Calculated properties

InK₃P₂ (Ibam)
functional: HSE06
computed Eg (direct): 1.65 eV
computed band gap in the presence of spin-orbit coupling: 1.63 eV

Ga₄Pt₂Ti₃ (C2/m)
functional: r2SCAN
Js: 0.029 T
Fermi-level spin polarization: 17 %

Cu₃MgSc₂ (P3̄m1)
functional: r2SCAN
reflectance dip wavelength: 490 nm
minimum reflectance of the dip: 34 %

C₃H₉Cl₃N₂Si (P2₁/c)
functional: r2SCAN+rVV10
energy above hull (E_hull): 233 meV atom⁻¹
cohesive energy Ec: 3.89 eV per atom
mass density: 1.62 g/cm³

Ta₂BaK₂O₇ (I4/mmm), at 300 kelvin
functional: r2SCAN
ω at 50% κph accumulation (100 nm grains): 108 cm-1
ω at 90% κph accumulation (100 nm grains): 345 cm-1

Mg(NH3)2Cl2 (C2/m), O on N's site, in equilibrium with the phases into which the crystal would decompose
functional: r2SCAN+rVV10 with HSE06 band edges
remark: The perfect crystal gains by a distortion that a defect or a carrier set off in another calculation, so it is probably unstable at 0 K, and these numbers are for the undistorted form
formation energy ΔEf with the Fermi level at the center of the bandgap: 2.31 eV

TaSc₂Ba₃O₉ (P3̄m1), (011̄1) surface, Ba₃O₃ termination above Sc₂TaO₆
functional: r2SCAN
work function φ: 3.76 eV

Eu₂CN₂Cl₂ (C2/m)
functional: PBEsol
net magnetization: 2.00 Bohr magnetons per atom

Tl₂MgSiSe₄ (I4̄2m)
functional: SCAN
computed electronic band gap: 0.88 eV

Al₅P₃S₃ (Pmm2)
functional: r2SCAN
remark: signs depend on the cell's orientation
piezoelectric modulus d15: -1.8 pC/N
piezoelectric modulus d24: -7.0 pC/N
piezoelectric modulus d31: 0.1 pC/N
piezoelectric modulus d32: -0.8 pC/N
piezoelectric modulus d33: 0.5 pC/N

nordenskiöldine (CaSnB₂O₆)
functional: derived from HSE06, and from the study of self-trapping (r2SCAN, with the carrier's self-interaction removed), with any spin-orbit correction
computed bandgap with any SOC correction, minus the depth of the electron polaron level: 3.61 eV

V₃Li₄OF₁₁ (P1)
functional: r2SCAN+U
compression modulus: 67 GPa

IrBaSb (P2₁3)
functional: r2SCAN+rVV10
number of electrons in occupied 5p states per Sb atom: 3.8
EF-referenced center of mass of the occupied Sb 5p partial DOS: -3.37 eV

V₂GdCs₃O₈ (P3̄m1)
functional: r2SCAN
Js: 0.30 T

C₇H₉ClN₄O (P1̄)
functional: r2SCAN+rVV10
average partial charge on carbon by Bader partitioning: 0.74 e
average partial charge on hydrogen by Bader partitioning: 0.24 e
average partial charge on oxygen by Bader partitioning: -1.26 e
average partial charge on nitrogen by Bader partitioning: -1.33 e
average partial charge on chlorine by Bader partitioning: -0.77 e

Al₃Na₅F₁₄ (P4/mnc)
functional: PBE0
computed electronic band gap: 9.77 eV

CoMgGe₂O₆ (P1̄), at 300 kelvin
functional: r2SCAN+U
phononic part of the thermal conductivity for heat flow along the crystallographic a axis: 14 W/(m·K)
lattice thermal conductivity along [010]: 9.5 W/(m·K)
κL,c: 9.4 W/(m·K)

lead sesquioxide (Pb₂O₃) (P2₁/c), (001) surface, Pb (out of PbO) termination above O, O (out of PbO), Pb, O, O, Pb, PbO, O, O, PbO and Pb, from the bulk band edges
functional: r2SCAN
valence band maximum below the vacuum level: 5.53 eV

CrPoBr (P3m1)
functional: r2SCAN+rVV10
hole effective density of states (Nv) at 300 K: 2.7e+19 cm^-3
ΔE to next VB (same spin): 0.00 eV
absolute VBM↑–VBM↓ separation: 0.83 eV

NaCeSn2Cl8 (P-1)
functional: r2SCAN+U
ΔE to next VB (same spin): 0.60 eV
absolute VBM↑–VBM↓ separation: 0.59 eV

PtZrGe (F4̄3m), at 1.5 gigapascals
functional: r2SCAN
average volume per atom: 19.4 Å^3/atom
expt.: PtZrGe (Pnma) at ambient pressure: volume = 16.91 Å³/atom (295 K, diffraction)

ordered In₀.₅Ga₀.₅S (Pmn2₁), -2.4% strain applied along the [010] axis
functional: r2SCAN
strain energy per atom: 3.614 meV atom⁻¹
uniaxial stress (+ tensile, − compressive): -1.905 GPa

PaHCl (R3̄m)
functional: r2SCAN+rVV10
ε′(633 nm): -1.2
imaginary permittivity ε″ at 633 nm: 10

Tl2GeTe3 (P21/c)
functional: r2SCAN+rVV10
mass density: 7.35 g/cm³
E_hull (compound itself excluded from the hull): -11 meV atom⁻¹
cohesive energy Ec: 2.94 eV per atom
expt.: Tl2GeTe3 (orthorhombic): density = 7.61 g/cm³ (single crystal, calculated from lattice parameters, X-ray)

ordered Mg₀.₂₅Cd₀.₇₅O (P4̄3m), O-site vacancy (V_O), at the chemical potential limit most favorable to the defect
functional: r2SCAN with HSE06 band edges
remark: further charges may be stable
charge-state +2 formation energy (EF at the VB maximum): -2.10 eV
charge-state +1 formation energy (EF at the VB maximum): -0.76 eV
charge-state 0 formation energy (EF at the VB maximum): 0.44 eV

Cm6HfO12 (R-3), at 600 K
functional: r2SCAN
lattice thermal conductivity: 2.8 W/(m·K)
kL (no isotope scattering): 2.8 W/(m·K)
κL at 100 nm grain size: 2.1 W/(m·K)
lattice thermal diffusivity: 1.1 mm²/s
volumetric specific heat at constant volume: 2.71 MJ/(m³ K)
anharmonic phonon line width in % of frequency (heat-capacity-weighted average): 4.9

CsNa2Cl3·2H2O (C2/c), holes
functional: HSE06 with spin–orbit coupling
Seebeck coefficient at 300 K and a carrier concentration of 1e+18 cm⁻³: 742 μV/K
Seebeck coefficient at 300 K and a carrier concentration of 1e+19 cm⁻³: 543 μV/K
Seebeck coefficient at 300 K and a carrier concentration of 1e+20 cm⁻³: 344 μV/K
Seebeck coefficient at 300 K and a carrier concentration of 1e+21 cm⁻³: 135 μV/K

Al₂₇BeC₂₀As (Cm)
functional: SCAN
formation energy per atom: -0.21 eV per atom

AlTa₄C₃ MAX phase
functional: PBE
compression modulus: 235 GPa
expt.: bulk modulus = 261 GPa (powder, anvil cell compression)

BeZn₃Te₄ (I4̄2m), (102) surface, Te termination above Zn₃BeTe₂, from the bulk band edges
functional: HSE06
valence band maximum below the vacuum level: 5.64 eV

ZrGeAs (P4/nmm)
functional: r2SCAN
number of electrons in occupied 4p states per As atom: 3.6
EF-referenced center of mass of the occupied As 4p partial DOS: -2.56 eV

Sn₇Mg₈GeAs₁₆ (I4̄)
functional: HSEsol
net magnetization: 0.00 Bohr magnetons per atom